Computed values

Formula & Space group & Case & Theory & Remark & Result & lab value \\
\hline
AmLa$_{3}$O$_{14}$Zr$_{4}$ & R$\bar{3}$m & - & DFT (r2SCAN) & - & mean Bader basin volume V$_{Bader}$ of La 18.2 Å^3; mean Bader basin volume V$_{Bader}$ of Am 17.9 Å^3; mean Bader basin volume V$_{Bader}$ of Zr 10.2 Å^3; mean Bader basin volume V$_{Bader}$ of O 14.3 Å^3 & - \\
Ba$_{2}$Ga$_{4}$InPt$_{3}$ & P$\bar{4}$m2 & - & DFT (r2SCAN) & - & number of electrons in occupied 5p states per In atom 2.3; band center ε_5p − E$_{F}$ of occupied In states -3.49 eV; number of electrons in occupied 4s states per Ga atom 1.3; band center ε_4s − E$_{F}$ of occupied Ga states -6.31 eV; number of electrons in occupied 4p states per Ga atom 2.2; band center ε_4p − E$_{F}$ of occupied Ga states -3.11 eV & - \\
LaScSn$_{6}$ & P4/mmm & - & DFT (r2SCAN) & - & Bader partial charge averaged over La sites 1.35 e; Bader partial charge averaged over Sc sites 1.45 e; Bader partial charge averaged over Sn sites -0.47 e & - \\
Hf$_{2}$Sc$_{9}$Zr & Immm & -0.75% axial strain in the [010] direction & rev-vdW-DF2 & - & electronic DOS in a window of about ±0.4 eV centered on the Fermi energy 1.575 states/eV per atom & - \\
HOF & P212121 & at 3 GPa & HSE06+D3 & without LO-TO splitting & maximum zone-center phonon frequency (no LO-TO splitting) 3433 cm⁻¹ & - \\
Al$_{2}$Ge$_{2}$O$_{7}$ & C2/m & - & DFT (r2SCAN) & - & frequency of the lowest Γ-point optical mode (negative values denote imaginary frequencies) -84.23 cm⁻¹; relative permittivity ε$_{r}$ (electronic contribution, averaged over directions) 3.175; isotropically averaged refractive index n(λ → ∞) 1.782 & - \\
CrSn$_{2}$Ti$_{6}$ & P$\bar{6}$2m & - & DFT (r2SCAN) & - & plasma energy ħω_p 1.71 eV; rms electron group velocity at E$_{F}$ 2.22 ×10⁵ m/s; ρ$_{0λ}$ product 39.7 ×10⁻¹⁶ Ω m²; lowest plasma frequency ω$_{p}$ 1.24 eV; ω$_{p}$,max 2.38 eV; figure of merit ρλ along the optimal transport axis 23.5 ×10⁻¹⁶ Ω m² & - \\
CrMg$_{2}$O$_{4}$ & C2/c & - & r²SCAN+SOC & - & E$_{MAE}$ 0.083 meV per magnetic atom; anisotropy field B$_{a}$ 1.4 T; hardness parameter κ 1.49; theoretical maximum energy product 21 kJ/m³; spin magnetization μ₀M 0.32 T & - \\
non-crystalline C:H (95 at.% C and 5 at.% H, 3.084 g/cc) & - & - & r²SCAN+rVV10 & a learned potential made the glass; the glass is under strong stress; this method failed its lab check; its conductivities tend to be low & Allen–Feldman thermal conductivity κ$_{AF}$ at T = 100 K 0.461 W/mK; Allen–Feldman thermal conductivity κ$_{AF}$ at T = 150 K 0.932 W/mK; Allen–Feldman thermal conductivity κ$_{AF}$ at T = 200 K 1.43 W/mK; Allen–Feldman thermal conductivity κ$_{AF}$ at T = 250 K 1.91 W/mK; Allen–Feldman thermal conductivity κ$_{AF}$ at T = 400 K 2.96 W/mK; Allen–Feldman thermal conductivity κ$_{AF}$ at T = 500 K 3.39 W/mK & - \\
C$_{8}$H$_{10}$O$_{3}$ & P$\bar{1}$ & - & r²SCAN+rVV10 & - & E_above_hull 168 meV/atom; E$_{coh}$ 4.81 eV per atom; volumetric mass density 1.41 g/cm3 & - \\
Na2SrV3O9 & P21/c & - & r²SCAN+U & - & n-type DOS effective mass 12 m_0; electron effective density of states (Nc) at 300 K 1e+21 cm⁻³; E(next same-spin CB) − E(lowest CB) 0.00 eV; valence-band hole effective mass 40 m_0; m*$_{DOS}$,h 15 m_0; valence band effective density of states N$_{v}$ at 300 K 1.5e+21 cm⁻³ & - \\
BPt$_{5}$Y$_{2}$ & Cm & - & DFT (r2SCAN) & - & minimum platinum–boron bond distance d$_{min}$ 2.08 Å; minimum yttrium–platinum bond distance d$_{min}$ 2.86 Å & - \\
As$_{2}$CsKP & Fmmm & - & r²SCAN+rVV10 & - & E_above_hull 19 meV/atom; E$_{coh}$ 2.83 eV per atom; volumetric mass density 3.47 g/cm3 & - \\
Ag$_{3}$Ga$_{2}$Sr & C2/m & - & DFT (r2SCAN) & - & imaginary dielectric function ε$_{2}$ (interband only) at 0.5 eV 80; imaginary dielectric function ε$_{2}$ (interband only) at 0.75 eV 53; imaginary dielectric function ε$_{2}$ (interband only) at 1 eV 50; imaginary dielectric function ε$_{2}$ (interband only) at 1.25 eV 34; imaginary dielectric function ε$_{2}$ (interband only) at 1.5 eV 20; imaginary dielectric function ε$_{2}$ (interband only) at 2 eV 10 & - \\
rhombohedral perovskite AlLaO$_{3}$ & - & +1.2% axial strain in the [1$\bar{1}$00] direction & DFT (r2SCAN) & - & frequency of the lowest Γ-point optical mode (negative values denote imaginary frequencies) 38.70 cm⁻¹; orientation-averaged phonon thermal conductivity at 300 K 10.06 W/mK; lattice thermal conductivity κ$_{⊥}$ (normal to c) at 300 K 9.624 W/mK; κ$_{L}$ along the c axis at 300 K 10.93 W/mK; direction-averaged lattice contribution to the thermal conductivity at 300 K with every element isotopically pure 10.07 W/mK & unstrained AlLaO3 (R-3c): thermal conductivity 9 W/(m K) (295 K), thermal conductivity 32 W/(m K) (single crystal, substrate at superconducting YBCO bolometer operating temperature) \\
Bi$_{2}$Li$_{8}$Po & Immm & - & DFT (r2SCAN) & - & electron band mass 0.38 m_0 & - \\
Mg8Ir2Zn & C2/m & - & DFT (r2SCAN) & - & 400–700 nm absorption cross section per volume of a sphere in water in the small-particle limit 15 μm²/μm³; 700–1350 nm absorption cross section per volume of a sphere in water in the small-particle limit 4.3 μm²/μm³ & - \\
InGeTe3 & P-31m & - & r²SCAN+rVV10 & - & atomic volume 32 Å³ per atom & - \\
IrSSb & P2$_{1}$/c & - & DFT (r2SCAN) & - & E_above_hull 25 meV/atom; E$_{coh}$ 4.77 eV per atom; volumetric mass density 9.93 g/cm3; spin-orbit-corrected formation energy per atom -0.553 eV per atom & IrSSb (tolovkite, P213): density 10.5 g/cm³ (calculated from X-ray cell) \\
Mn2TaSe4 & P-1 & - & DFT (r2SCAN) & - & electronic DOS at the Fermi energy 0.060 per eV per atom & - \\
Hf$_{3}$N$_{2}$O$_{3}$ & Cmcm & C-on-N substitution (C$_{\mathrm{N}}$), at the allowed chemical potentials that minimize its formation energy & r²SCAN with HSE06 band edges & - & defect formation energy of the 0 charge state for E$_{F}$ at the valence band edge 3.31 eV; defect formation energy of the -1 charge state for E$_{F}$ at the valence band edge 4.72 eV & - \\
CsS$_{2}$Tm & R$\bar{3}$m & native Cs interstitial (Cs$_{\mathrm{i}}$), at the allowed chemical potentials that minimize its formation energy & r²SCAN+rVV10 with HSE06 band edges & - & defect formation energy of the +1 charge state for E$_{F}$ at the valence band edge 1.03 eV; defect formation energy of the 0 charge state for E$_{F}$ at the valence band edge 3.98 eV & - \\
B7 Fe1 Ho3 & Cmcm, No. 63 & - & DFT (r2SCAN) & - & elastic stiffness C11 357 GPa; elastic stiffness C12 87.1 GPa; elastic stiffness C13 80.9 GPa; elastic stiffness C22 344 GPa; elastic stiffness C23 81.4 GPa; elastic stiffness C33 392 GPa & - \\
hexagonal MoP & - & - & DFT (r2SCAN) & - & VLT (10 nm film) 24 %; hyperbolic bandwidth 0.00 eV; interband ε$_{2}$ averaged over 800–2500 nm 7.2 & - \\
ZnSnP$_{2}$(101) covered by CuInSe$_{2}$(101), fit 2 & - & - & r²SCAN+rVV10 & - & ideal work of adhesion 1.13 J m-2; min. cross-interface atomic distance 2.17 Å; interfacial dipole shift -0.01 eV & - \\
K3MoO5 & R-3m & - & DFT (r2SCAN) & - & volumetric mass density 2.65 g/cm3; ΔE vs. competing phases 46 meV/atom; E$_{coh}$ 4.48 eV per atom & - \\
CePu$_{2}$Te$_{6}$Tl$_{3}$ & C2/m & - & r²SCAN+rVV10 & - & minimum plutonium–tellurium bond distance d$_{min}$ 3.15 Å; minimum cerium–tellurium bond distance d$_{min}$ 3.19 Å; minimum thallium–tellurium bond distance d$_{min}$ 3.43 Å & - \\
Br$_{6}$Li$_{2}$Th & P$\bar{3}$1m & sheet, layer count 1 & r²SCAN+rVV10+SOC & - & energy of cleavage 0.2 J m-2 & - \\
Ag2CdGeTe2Se2 & C2 & - & hybrid DFT (HSE06) & - & computed electronic band gap 0.8 eV & - \\
Ni3GaP3 & Pmn21 & - & r²SCAN+rVV10 & - & atomic volume 13 Å³ per atom & - \\
RuSbAs & Pmn21 & - & DFT (r2SCAN) & - & computed electronic band gap 0.4 eV & - \\
C$_{14}$H$_{14}$Cl$_{2}$HgN$_{2}$O & P$\bar{1}$ & - & r²SCAN+rVV10 & - & E_above_hull 236 meV/atom; E$_{coh}$ 4.75 eV per atom; volumetric mass density 2.26 g/cm3; spin-orbit-corrected formation energy per atom -0.146 eV per atom & - \\